We ran r2SCAN on V3LaO9(111) surface [P2_1/m, monoclinic] (terminated by a half layer of O, with a half layer of O, a half layer of O and O beneath) and found that its filled surface-state position with respect to the VB maximum is 0.37 eV and its mean of the two principal surface stresses (tension positive) is 1.3 N/m. When a defect pair of interstitial H and an As monovacancy in GaAs (gallium arsenide) is calculated with HSE06 (remark: v_As–H_i(-2) can rearrange into a lower defect; v_As–H_i can rearrange into a lower defect), the metastable double acceptor level (−1/−2) above Ev is 1.04 eV and the metastable double acceptor level (−1/−2) below Ec is 0.31 eV. We ran r2SCAN on PtRh7Cr4 [P-1, triclinic] and found that its nearest-neighbour Rh–Rh distance is 2.60 angstrom, its first-neighbor distance r(Cr–Rh) is 2.62 angstrom and its first-neighbor distance r(Rh–Pt) is 2.68 angstrom. When Cr2MnMo3V6 [Cmmm, orthorhombic] (+2.4% axial strain along [010] at fixed cross-section) is calculated with LDA, the electronic density of states near the Fermi level (within about 0.4 eV) is 0.821 states/eV per atom. As measured, InTe (P63/mmc) has a band gap of 1.8 eV (film, 2 layers, scanning tunnelling spectroscopy). We ran r2SCAN+D3(BJ) on a 2D slab of InTe (indium monotelluride) [R-3m, rhombohedral] (layer number N = 1) and found that its theoretical direct band gap is 1.908 eV. We ran r2SCAN+rVV10 on HfInTe2 [R3m, rhombohedral] and found that its interband ε2 averaged over 800–2500 nm is 19. In the lab, Na2WO4 (Fd-3m) shows a formation enthalpy of -1547 kJ/mol (cubic, 298 K). When Na2WO4 [Fd-3m] is calculated with PBEsol, the ΔHf is -2.17 eV/atom. We ran r2SCAN on Y2CaGe2 [P4/mbm, tetragonal] and found that its ε2^inter(3 eV) is 14 and its ε2^inter(5 eV) is 8.3. When CuCaP [I4_1md, tetragonal] is calculated with r2SCAN, the daylight transmission at 10 nm thickness is 28 %, the hyperbolic bandwidth is 0.02 eV and the interband ε2 averaged over 800–2500 nm is 0.66. When Fm-3m ScN(100) on C2/c Nb2O5(111) is calculated with r2SCAN+rVV10, the work of separation is 1.74 J/m2, the shortest nearest-neighbour distance across the interface is 2.05 angstrom and the interface dipole (ID) is -1.38 eV. When Mg2Cu3Ga [P63/mmc] is calculated with r2SCAN, the modulus of elasticity in shear is 60.1 GPa, the tensile modulus is 150 GPa, the transverse contraction ratio is 0.25, the ρ is 5.90 g/cc, the bulk modulus is 100 GPa and the AU is 0.04. When KCeTe4 [P4/nbm] is calculated with r2SCAN+rVV10 shifted to the HSE06 gap, the static index of refraction (electronic only) is 2.85, the high-frequency dielectric constant is 8.15, the optical constant n at 589 nm is 3.12, the birefringence in the long-wavelength limit is 0.759, the birefringence value (Δn) at λ = 589 nm is 0.855 and the direct absorption onset at α = 1 μm⁻¹ is 1.80 eV. When free holes in C2H9NO6P2 [P-1, triclinic] is calculated with HSE06 with spin–orbit coupling, the highest power factor normalised by the relaxation time at 300 K is 9.2 ×10¹⁰ W/(m K² s) and the highest power factor normalised by the relaxation time at 600 K is 15 ×10¹⁰ W/(m K² s). When CuLa2SbS5 [Cmc2_1, orthorhombic] is calculated with r2SCAN, the ΔHf is -1.45 eV/atom. When NiCsC3N3S3 [P2_1/c, monoclinic] is calculated with PBEsol+DMFT, the largest long-lived d-shell local moment in the paramagnetic state is 1.796 μB and the largest instantaneous d-electron local moment is 1.865 μB. We ran r2SCAN shifted to the HSE06 gap on IrHfInO6 [P4_2nm, tetragonal] and found that its n⊥c (λ = 589 nm) is 3.02 and its refractive index at 589 nm for light polarized along c is 2.65. When GaPOS3 [P1] (+2.4% uniaxial strain along [001], other dimensions held) is calculated with DD-r2SCANH, the theoretical direct band gap is 5.060 eV. We ran r2SCAN on Zr replacing Sc (site 2 of 3) in HfSc3C2Sb2 [P3m1, trigonal] (1-in-12 replacement) and found that its substitution energy E_sub is -0.04 eV. When holes in SnP2Se3S3 [R3] is calculated with HSE06 with spin–orbit coupling, the thermopower at 300 K for a doping level of 1e+18 cm⁻³ is 625 μV K⁻¹, the thermopower at 300 K for a doping level of 1e+19 cm⁻³ is 427 μV K⁻¹, the thermopower at 300 K for a doping level of 1e+20 cm⁻³ is 231 μV K⁻¹ and the thermopower at 300 K for a doping level of 1e+21 cm⁻³ is 61 μV K⁻¹. When Cs2(PF6)F2 [C2/m] is calculated with r2SCAN with spin–orbit coupling, the MAE/V is 0.0044 MJ/m³ and the MCA energy is 0.0032 meV per magnetic atom. When K2TeClF5 [P21/c] is calculated with r2SCAN, the Bader volume averaged over K sites is 20.2 Å^3, the Bader volume averaged over Te sites is 16.8 Å^3, the Bader volume averaged over Cl sites is 37.4 Å^3 and the Bader volume averaged over F sites is 15.9 Å^3. We ran r2SCAN on Cu9(PO4)8 [P-1] and found that its Cu 3d partial density of states at the Fermi level per eV per Cu atom is 0.28, its P 3p partial density of states at the Fermi level per eV per P atom is 0.006 and its O 2p partial density of states at the Fermi level per eV per O atom is 0.12. We ran r2SCAN+rVV10 on CsPbNpTe3 [P21/m] and found that its electron effective mass me* along the b direction is 0.14 m0, its electron mass parallel to the a-axis is 0.81 m0 and its out-of-plane (⊥ ab) electron effective mass m* is 12 m0. We ran r2SCAN on Al2Zn3SeS5 [R3, rhombohedral] and found that its rms atomic displacement of zinc per Cartesian direction at 0 K is 0.048 angstrom, its rms atomic displacement of aluminum per Cartesian direction at 0 K is 0.052 angstrom, its rms atomic displacement of selenium per Cartesian direction at 0 K is 0.043 angstrom and its rms atomic displacement of sulfur per Cartesian direction at 0 K is 0.052 angstrom.